First-principles data

Cr2VSe4 (C2/m) by r²SCAN → frequency of the highest phonon mode 289 cm-1, maximum ω_LO(Γ) 288 cm-1, average phonon frequency 181 cm-1, Debye temperature from the first moment of the phonon density of states 347 K, width of the largest phonon bandgap 0 cm-1, zero-point energy 33.6 meV atom⁻¹
monoclinic LuBiCl6 (#5) by r²SCAN+rVV10 → frequency of the highest phonon mode 270 cm-1, maximum ω_LO(Γ) 267 cm-1, average phonon frequency 145 cm-1, Debye temperature from the first moment of the phonon density of states 277 K, width of the largest phonon bandgap 38 cm-1, zero-point energy 26.9 meV atom⁻¹
tetragonal NiAlCrO4 (#76) by r²SCAN+U → frequency of the highest phonon mode 743 cm-1, maximum ω_LO(Γ) 738 cm-1, average phonon frequency 426 cm-1, Debye temperature from the first moment of the phonon density of states 818 K, width of the largest phonon bandgap 0 cm-1, zero-point energy 79.3 meV atom⁻¹
orthorhombic CaBiGaB2O7 (#35) by r²SCAN → frequency of the highest phonon mode 1214 cm-1, maximum ω_LO(Γ) 1214 cm-1, average phonon frequency 467 cm-1, Debye temperature from the first moment of the phonon density of states 895 K, width of the largest phonon bandgap 35 cm-1, zero-point energy 86.8 meV atom⁻¹
monoclinic BiWO4F (#12) by r²SCAN → frequency of the highest phonon mode 994 cm-1, maximum ω_LO(Γ) 993 cm-1, average phonon frequency 319 cm-1, Debye temperature from the first moment of the phonon density of states 611 K, width of the largest phonon bandgap 326 cm-1, zero-point energy 59.2 meV atom⁻¹
Pb2Hg4O(NO3)6 (Fd-3m) by r²SCAN → frequency of the highest phonon mode 1421 cm-1, average phonon frequency 470 cm-1, Debye temperature from the first moment of the phonon density of states 903 K, width of the largest phonon bandgap 274 cm-1, zero-point energy 87.5 meV atom⁻¹, heat capacity per unit mass at constant volume and 298 K 0.325 kJ/(kg K)
tetragonal CaPt3P (#129) by r²SCAN → frequency of the highest phonon mode 472 cm-1, average phonon frequency 158 cm-1, Debye temperature from the first moment of the phonon density of states 303 K, width of the largest phonon bandgap 111 cm-1, zero-point energy 29.4 meV atom⁻¹, heat capacity per unit mass at constant volume and 298 K 0.178 kJ/(kg K)
orthorhombic MnAlSi (#62) by r²SCAN → frequency of the highest phonon mode 532 cm-1, average phonon frequency 318 cm-1, Debye temperature from the first moment of the phonon density of states 610 K, width of the largest phonon bandgap 0 cm-1, zero-point energy 59.2 meV atom⁻¹, heat capacity per unit mass at constant volume and 298 K 0.555 kJ/(kg K)
triclinic NaLuP2S6 (#2) by r²SCAN → frequency of the highest phonon mode 639 cm-1, maximum ω_LO(Γ) 638 cm-1, average phonon frequency 250 cm-1, Debye temperature from the first moment of the phonon density of states 480 K, width of the largest phonon bandgap 80 cm-1, zero-point energy 46.6 meV atom⁻¹
orthorhombic K3InP2 (#72) by r²SCAN+rVV10 → frequency of the highest phonon mode 286 cm-1, maximum ω_LO(Γ) 286 cm-1, average phonon frequency 141 cm-1, Debye temperature from the first moment of the phonon density of states 271 K, width of the largest phonon bandgap 8 cm-1, zero-point energy 26.3 meV atom⁻¹
hexagonal Ba2Mg2CuP3 (#194) by r²SCAN → frequency of the highest phonon mode 369 cm-1, average phonon frequency 183 cm-1, Debye temperature from the first moment of the phonon density of states 352 K, width of the largest phonon bandgap 0 cm-1, zero-point energy 34.1 meV atom⁻¹, heat capacity per unit mass at constant volume and 298 K 0.385 kJ/(kg K)
hexagonal BaSb (#189) by r²SCAN+rVV10 → frequency of the highest phonon mode 173 cm-1, average phonon frequency 87 cm-1, Debye temperature from the first moment of the phonon density of states 166 K, width of the largest phonon bandgap 13 cm-1, zero-point energy 16.1 meV atom⁻¹, heat capacity per unit mass at constant volume and 298 K 0.189 kJ/(kg K)
orthorhombic Ba2MgBi2 (#36) by r²SCAN+rVV10 → frequency of the highest phonon mode 236 cm-1, maximum ω_LO(Γ) 229 cm-1, average phonon frequency 97 cm-1, Debye temperature from the first moment of the phonon density of states 185 K, width of the largest phonon bandgap 25 cm-1, zero-point energy 18.0 meV atom⁻¹
hexagonal Sc2SbTe (#194) by r²SCAN+rVV10 → frequency of the highest phonon mode 234 cm-1, average phonon frequency 151 cm-1, Debye temperature from the first moment of the phonon density of states 290 K, width of the largest phonon bandgap 29 cm-1, zero-point energy 28.1 meV atom⁻¹, heat capacity per unit mass at constant volume and 298 K 0.280 kJ/(kg K)
tetragonal Zr2Ga (#140) by r²SCAN → frequency of the highest phonon mode 230 cm-1, average phonon frequency 150 cm-1, Debye temperature from the first moment of the phonon density of states 288 K, width of the largest phonon bandgap 0 cm-1, zero-point energy 27.9 meV atom⁻¹, heat capacity per unit mass at constant volume and 298 K 0.283 kJ/(kg K)
monoclinic Ag3BiCd2O6 (#12) by r²SCAN (remark: may be too low, without LO-TO splitting) → frequency of the highest phonon mode 613 cm-1
rhombohedral CaVO2 (#166) by r²SCAN+U → frequency of the highest phonon mode 577 cm-1, average phonon frequency 330 cm-1, Debye temperature from the first moment of the phonon density of states 633 K, width of the largest phonon bandgap 6 cm-1, zero-point energy 61.3 meV atom⁻¹, heat capacity per unit mass at constant volume and 298 K 0.651 kJ/(kg K)
Cu2CoSnS4 (I-42m) by r²SCAN → frequency of the highest phonon mode 353 cm-1, maximum ω_LO(Γ) 345 cm-1, average phonon frequency 204 cm-1, Debye temperature from the first moment of the phonon density of states 391 K, width of the largest phonon bandgap 78 cm-1, zero-point energy 37.9 meV atom⁻¹; vs experiment: Debye temperature 276.4 K (stannite, ceramic, 97% dense, 300 K, from elastic constants, ultrasonic)
hexagonal K6CdTe4 (#186) by r²SCAN+rVV10 → frequency of the highest phonon mode 166 cm-1, maximum ω_LO(Γ) 166 cm-1, average phonon frequency 93 cm-1, Debye temperature from the first moment of the phonon density of states 178 K, width of the largest phonon bandgap 0 cm-1, zero-point energy 17.2 meV atom⁻¹
Heusler LuPd2In by r²SCAN → frequency of the highest phonon mode 151 cm-1, average phonon frequency 101 cm-1, Debye temperature from the first moment of the phonon density of states 194 K, width of the largest phonon bandgap 0 cm-1, zero-point energy 18.8 meV atom⁻¹, heat capacity per unit mass at constant volume and 298 K 0.194 kJ/(kg K)
hexagonal AgAuIn2O4 (#187) by r²SCAN (remark: may be too low, without LO-TO splitting) → frequency of the highest phonon mode 659 cm-1
hexagonal Ba3GdRe2O9 (#194) by r²SCAN (remark: may be too low, without LO-TO splitting) → frequency of the highest phonon mode 798 cm-1
orthorhombic Cu2GeSe3 (Imm2) by r²SCAN (remark: may be too low, without LO-TO splitting) → frequency of the highest phonon mode 278 cm-1
tetragonal AgAlGeTe4 (#82) by r²SCAN+rVV10 → frequency of the highest phonon mode 327 cm-1, maximum ω_LO(Γ) 324 cm-1, average phonon frequency 136 cm-1, Debye temperature from the first moment of the phonon density of states 260 K, width of the largest phonon bandgap 71 cm-1, zero-point energy 25.2 meV atom⁻¹